Simulation summary

[HSE06+D3(BJ)] trigonal SnZr2HfS8 (P3m1): computed largest energy gap near the Fermi level = 1.704 eV, computed energy separation between the highest filled and lowest empty states = 1.704 eV
[HSE06] Sr2SnO4 (Cmce), Mn substituting for Sn, 1 in 4: computed largest energy gap near the Fermi level = 3.723 eV, computed energy separation between the highest filled and lowest empty states = 3.723 eV, net spin magnetisation per cell = 3 μB, largest on-site spin moment = 2.774 μB; vs experimental value: undoped Sr2SnO4 (Cmce): optical gap 4.6 eV (roughly, at an unstated temperature, by optical absorption)
[optPBE-vdW] monoclinic BiLuBa2O6 (C2/m), neutral vacancy on the oxygen sublattice (4-fold site), 30-atom simulation cell (remark: doubtful: the cell, or its vacuum, may be too small for this result): computed largest energy gap near the Fermi level = 0.957 eV, computed energy separation between the highest filled and lowest empty states = 0.957 eV
[HSE06] rhombohedral GaIn6N7 (R-3), indium-site titanium, 1/12 substitution: computed largest energy gap near the Fermi level = 1.298 eV, computed energy separation between the highest filled and lowest empty states = 0.000 eV
[HSE06+D3(BJ)] ZrSnPt2S8 (P-3m1), neutral S vacancy (site 4 of 4), 36-atom cell: computed largest energy gap near the Fermi level = 0.619 eV, computed energy separation between the highest filled and lowest empty states = 0.619 eV
[HSE06] PtN2 (Pa-3), Ir substituting for Pt, 1 in 8: computed largest energy gap near the Fermi level = 1.895 eV, computed energy separation between the highest filled and lowest empty states = 0.000 eV
[DD-RSH-CAM] orthorhombic InK3P2 (Ibam), indium-site gallium, Ga doping level: 8.33% (remark: doubtful: differences from other cells or methods may come from unequal k-meshes, smearings or other settings): computed largest energy gap near the Fermi level = 1.801 eV, computed energy separation between the highest filled and lowest empty states = 1.801 eV
[r2SCAN0] zinc-blende gallium arsenide (F-43m), gallium-site rhenium, 1/16 substitution: computed largest energy gap near the Fermi level = 2.056 eV, computed energy separation between the highest filled and lowest empty states = 2.056 eV; vs experimental value: undoped GaAs (cubic, F-43m): band gap 1.42 eV (direct)
[r2SCAN+D3(BJ)] monoclinic ordered MoS0.5Se1.25Te0.25 (Pm): computed largest energy gap near the Fermi level = 0.786 eV, computed energy separation between the highest filled and lowest empty states = 0.786 eV
[HLE17] monoclinic Al2B5N7 (C2), nitrogen-site phosphorus (site 1 of 4), P doping level: 14.3%: computed largest energy gap near the Fermi level = 3.736 eV, computed energy separation between the highest filled and lowest empty states = 3.736 eV
[DD-r2SCANH] orthorhombic GaIn2P3 (Pmm2): computed largest energy gap near the Fermi level = 1.742 eV, computed energy separation between the highest filled and lowest empty states = 1.742 eV
[HSE12s] hexagonal LaBr3 (P63/m), neutral O interstitial, 24-atom cell: computed largest energy gap near the Fermi level = 4.177 eV, computed energy separation between the highest filled and lowest empty states = 4.177 eV; vs experimental value: undoped LaBr3 (P63/m): band gap 5.9 eV
[PBEsol] monoclinic Ga5InP6 (P2), neutral indium antisite on the gallium site (site 2 of 3), 24-atom simulation cell: computed largest energy gap near the Fermi level = 1.345 eV, computed energy separation between the highest filled and lowest empty states = 1.345 eV
[RS-DDH] tetragonal sodium gallate (I-42d), sodium-site lithium, 1/8 substitution: computed largest energy gap near the Fermi level = 5.785 eV, computed energy separation between the highest filled and lowest empty states = 5.785 eV
[evGW0@r2SCAN] trigonal Sn2HfBa3O9 (P-3m1): computed largest energy gap near the Fermi level = 4.777 eV, computed energy separation between the highest filled and lowest empty states = 4.777 eV
[HSE06] Al2B4N3P3 (C222), neutral N vacancy (next to 2 B), 48-atom cell: computed largest energy gap near the Fermi level = 1.035 eV, computed energy separation between the highest filled and lowest empty states = 0.042 eV, net spin magnetisation per cell = 0.998 μB, largest on-site spin moment = 0.100 μB